First-principles data

Q: What does r²SCAN give for GaMgSi (space group Pnma)?
A: The convex hull distance ΔE_hull is 137 meV atom⁻¹, the E_coh is 3.06 eV/atom, the electronic density of states at the Fermi level N(EF) is 0.26 per eV per atom, the γ_band is 1.83 mJ/(mol K²) and the density ρ is 3.78 g/cc.

Q: What does r2SCAN+rVV10 give for AsSbTe₃ (space group Pnma)?
A: The lattice vibrational entropy at 50 K is 46.0 J/(mol K), the lattice vibrational entropy at 100 K is 106.5 J/(mol K), the lattice vibrational entropy at 200 K is 184.5 J/(mol K), the lattice vibrational entropy at 298 K is 232.5 J/(mol K), the lattice vibrational entropy at 600 K is 319.0 J/(mol K) and the lattice vibrational entropy at 1000 K is 382.5 J/(mol K).

Task: estimate the r²SCAN result for CaSr₂Zn₆ (space group P6/mmm).
Answer: convex hull distance ΔE_hull 18 meV atom⁻¹, E_coh 1.86 eV/atom, electronic density of states at the Fermi level N(EF) 0.67 per eV per atom, γ_band 14.22 mJ/(mol K²) and density ρ 4.67 g/cc

Task: estimate the r²SCAN result for F₁₅ScZr₃ (space group R3̄c).
Answer: heat capacity Cv at 50 K 53 J/(mol K), heat capacity Cv at 100 K 165 J/(mol K), heat capacity Cv at 200 K 323 J/(mol K), heat capacity Cv at 298 K 391 J/(mol K), heat capacity Cv at 600 K 450 J/(mol K) and heat capacity Cv at 1000 K 466 J/(mol K)

Q: What does r2SCAN+U+rVV10 give for Cs3TlMn2Br9 (space group P-3m1)?
A: The convex hull distance ΔE_hull is 36 meV atom⁻¹, the electronic density of states at the Fermi level N(EF) is 0.15 per eV per atom, the γ_band is 5.4 mJ/(mol K²), the density ρ is 4.78 g/cc and the formation energy with SOC is -1.482 eV/atom.

Task: estimate the r²SCAN result for CaO₄Sr₃ (space group Cmmm).
Answer: lattice vibrational entropy at 50 K 11.2 J/(mol K), lattice vibrational entropy at 100 K 52.8 J/(mol K), lattice vibrational entropy at 200 K 140.0 J/(mol K), lattice vibrational entropy at 298 K 206.4 J/(mol K), lattice vibrational entropy at 600 K 336.8 J/(mol K) and lattice vibrational entropy at 1000 K 436.8 J/(mol K)

Task: estimate the r²SCAN result for Yb2Co2SiC (space group Immm).
Answer: convex hull distance ΔE_hull 0.0 meV atom⁻¹, E_coh 4.75 eV/atom, electronic density of states at the Fermi level N(EF) 1.28 per eV per atom, γ_band 18.06 mJ/(mol K²), density ρ 8.60 g/cc and formation energy with SOC -0.470 eV/atom

Q: What does PBEsol+DMFT give for Co (space group P6/mmm)?
A: The coefficient of the T-linear term in the electronic heat capacity is 22.92 mJ/(mol K²).
Measurements on Co (P63/mmc) find a Sommerfeld coefficient of 4.73 mJ/(mol K²) (low-temperature specific heat).

Task: estimate the r²SCAN result for AuGaSn₂ (space group R3m).
Answer: convex hull distance ΔE_hull 141 meV atom⁻¹, E_coh 3.18 eV/atom, electronic density of states at the Fermi level N(EF) 0.41 per eV per atom, γ_band 3.84 mJ/(mol K²), density ρ 8.75 g/cc and formation energy with SOC 0.016 eV/atom

Q: What does PET-MAD, harmonic, at constant volume, on a structure that the potential relaxed and DFT didn't give for Mo₃Sn₂Ti (space group P3m1)?
A: The harmonic heat capacity at 298 K by a learned potential is 141.0 J/(mol K).

Q: What does PBEsol give for ScNbO4 (space group C2/m)?
A: The lowest zone-center optical phonon frequency (negative if imaginary) is 81.68 1/cm, the average ε∞ is 4.678, the orientation-averaged linear thermal expansion coefficient αL(300 K) is 2.110 ×10⁻⁶ K⁻¹, the Grüneisen constant γ at 300 K is 0.452, the isobaric heat capacity at 300 K is 113.40 J/(mol K) and the standard entropy at 298.15 K is 110.88 J/(mol K).

Q: What does r²SCAN give for BaSrAg2P2 (space group P-3m1)?
A: The standard entropy at 298.15 K is 235.26 J/(mol K).

Q: What does PBEsol+DMFT give for a (010) slab of Co₄Ni (space group Immm) (3.5 Å film)?
A: The coefficient of the T-linear term in the electronic heat capacity is 236.00 mJ/(mol K²).

Task: estimate the r²SCAN result for Ca₂Ge₃Pd (space group Fmmm).
Answer: convex hull distance ΔE_hull 16 meV atom⁻¹, E_coh 4.05 eV/atom, electronic density of states at the Fermi level N(EF) 0.35 per eV per atom, γ_band 5.04 mJ/(mol K²) and density ρ 5.09 g/cc

Q: What does r2SCAN+rVV10 give for PaPb₂Rb₂S₆ (space group C2/m)?
A: The convex hull distance ΔE_hull is 74 meV atom⁻¹, the E_coh is 4.25 eV/atom, the electronic density of states at the Fermi level N(EF) is 0.48 per eV per atom, the γ_band is 12.5 mJ/(mol K²), the density ρ is 4.97 g/cc and the formation energy with SOC is -1.193 eV/atom.

Task: estimate the r2SCAN, harmonic, at constant volume result for CdGeIn₂N₄ (space group Pmn2₁).
Answer: harmonic heat capacity at 298 K by r2SCAN 151.2 J/(mol K)

Q: What does r²SCAN give for Cu₂GeSe₄ (space group I4̄2m)?
A: The convex hull distance ΔE_hull is 67 meV atom⁻¹, the E_coh is 3.33 eV/atom, the electronic density of states at the Fermi level N(EF) is 0.80 per eV per atom, the γ_band is 13.23 mJ/(mol K²) and the density ρ is 5.42 g/cc.

Task: estimate the r2SCAN, harmonic result for GaLiPd₂ (space group I4/mmm).
Answer: ratio of the frequencies just above and just below the lowest phonon gap in r2SCAN (1 for a gapless spectrum) 1.87, E_ZPE (r2SCAN) 37.5 meV atom⁻¹ and S_vib(298 K, r2SCAN) 124.4 J/(mol K)

Q: What does r²SCAN give for CuMgSr (space group P6̄2m)?
A: The convex hull distance ΔE_hull is 71 meV atom⁻¹, the E_coh is 2.50 eV/atom, the electronic density of states at the Fermi level N(EF) is 0.68 per eV per atom, the γ_band is 4.83 mJ/(mol K²) and the density ρ is 3.77 g/cc.

Q: What does r²SCAN give for CuLiO₄V (space group Imma)?
A: The heat capacity Cv at 50 K is 14.7 J/(mol K), the heat capacity Cv at 100 K is 50.4 J/(mol K), the heat capacity Cv at 200 K is 103.6 J/(mol K), the heat capacity Cv at 298 K is 130.9 J/(mol K), the heat capacity Cv at 600 K is 160.3 J/(mol K) and the heat capacity Cv at 1000 K is 168.7 J/(mol K).

Q: What does r²SCAN give for Ca₄Ni₂Zn₃ (space group C2/m)?
A: The convex hull distance ΔE_hull is 13 meV atom⁻¹, the E_coh is 2.66 eV/atom, the electronic density of states at the Fermi level N(EF) is 0.51 per eV per atom, the γ_band is 10.80 mJ/(mol K²) and the density ρ is 3.89 g/cc.

Q: What does r²SCAN give for MgO (space group P6₃/m)?
A: The lowest zone-center optical phonon frequency (negative if imaginary) is 134.7 1/cm, the orientation-averaged linear thermal expansion coefficient αL(300 K) is 3.575 ×10⁻⁶ K⁻¹, the Grüneisen constant γ at 300 K is 0.502, the isobaric heat capacity at 300 K is 35.90 J/(mol K) and the standard entropy at 298.15 K is 30.34 J/(mol K).
Measurements on MgO (Fm-3m) find a linear thermal expansion coefficient of 13.5 10⁻⁶/K (approximate) and a heat capacity of 37.15 J/(mol K) (single crystal, 298 K, macrocrystal). Measurements on MgO (periclase, Fm-3m) find a standard entropy of 26.94 J/(mol K) (298 K). Measurements on MgO (rock salt, Fm-3m) find a Grüneisen parameter of 1.541 (300 K).

Task: estimate the r²SCAN result for SrIrTeO6 (space group P312).
Answer: heat capacity Cv at 50 K 30.6 J/(mol K), heat capacity Cv at 100 K 72.0 J/(mol K), heat capacity Cv at 200 K 132.3 J/(mol K), heat capacity Cv at 298 K 168.3 J/(mol K), heat capacity Cv at 600 K 207.0 J/(mol K) and heat capacity Cv at 1000 K 217.8 J/(mol K)

Q: What does PBEsol+DMFT give for GeRh₂Sn₃ (space group Fmm2) (on the lattice of Rh2InSn3)?
A: The coefficient of the T-linear term in the electronic heat capacity is 6.492 mJ/(mol K²).

Q: What does PBEsol+DMFT give for IrMo₃Zr₂ (space group R3̄m)?
A: The coefficient of the T-linear term in the electronic heat capacity is 11.760 mJ/(mol K²).

Task: estimate the harmonic phonons (r2SCAN+U, with PBEsol+U's Born charges) result for Mg₄O₅W (space group I4/m).
Answer: harmonic isochoric heat capacity at 298 K from r2SCAN with a Hubbard U correction 192 J/(mol K) and harmonic volumetric phonon heat capacity ρc_v at 298 K calculated with r²SCAN+U 3.24 MJ/(m³·K)

Q: What does r²SCAN give for Ba₂MoO₅ (space group Pna2₁)?
A: The lattice vibrational entropy at 50 K is 23.2 J/(mol K), the lattice vibrational entropy at 100 K is 68.0 J/(mol K), the lattice vibrational entropy at 200 K is 144.8 J/(mol K), the lattice vibrational entropy at 298 K is 204.0 J/(mol K), the lattice vibrational entropy at 600 K is 327.2 J/(mol K) and the lattice vibrational entropy at 1000 K is 424.8 J/(mol K).
Experimentally, Ba2MoO5 (Pnma) has a standard entropy of 223 J/(mol K) (powder, 298.15 K, thermal-relaxation calorimetry).

Task: estimate the r2SCAN+DMFT at 600 K with a fixed double counting result for Ge₃Ni₂Sc (space group I4/mmm).
Answer: magnetic-ion share of the DMFT DOS at the gap edge where that share is smaller (0 if gapless or if a wide band sets the gap) 0.00 % and electronic heat capacity coefficient by DMFT 6.84 mJ/(mol K²)

Q: What does r²SCAN give for stannite-type CdCu₂Se₄Sn?
A: The equilibrium volume at 300 K is 24.78 Å^3/atom, the theoretical density at a temperature of 300 K is 5.65 g/cc, the static-lattice bulk modulus is 60 GPa, the 0 K bulk modulus is 59 GPa, the 300 K bulk modulus is 58 GPa and the isobaric heat capacity at 300 K is 193.6 J/(mol K).
Measurements on CdCu2Se4Sn (I-42m) find a volume of 24.26 Å³/atom (diffraction) and a density of 5.77 g/cm³ (stannite, 298 K).

Task: estimate the r²SCAN result for AsCuO₄Tl (space group C2/c).
Answer: lattice vibrational entropy at 50 K 32.2 J/(mol K), lattice vibrational entropy at 100 K 71.4 J/(mol K), lattice vibrational entropy at 200 K 135.8 J/(mol K), lattice vibrational entropy at 298 K 184.8 J/(mol K), lattice vibrational entropy at 600 K 289.8 J/(mol K) and lattice vibrational entropy at 1000 K 374.5 J/(mol K)

Q: What does PBEsol+DMFT give for a (110) slab of IrLa₂Pd (space group Fm3̄m) (7.6 Å film)?
A: The coefficient of the T-linear term in the electronic heat capacity is 6.836 mJ/(mol K²).

Q: What does r2SCAN, harmonic give for AsCa₂I (space group R3̄m) (element: Ca)?
A: The ratio of the frequencies just above and just below the lowest phonon gap in r2SCAN (1 for a gapless spectrum) is 1.07, the E_ZPE (r2SCAN) is 24.7 meV atom⁻¹, the S_vib(298 K, r2SCAN) is 158.4 J/(mol K), the centroid of the Ca-projected phonon DOS calculated with r2SCAN is 163 1/cm, the calcium mean force constant ⟨F⟩ calculated with r2SCAN is 68 N/m and the RMS displacement of Ca along one axis at 0 K (r2SCAN) is 0.0545 angstrom.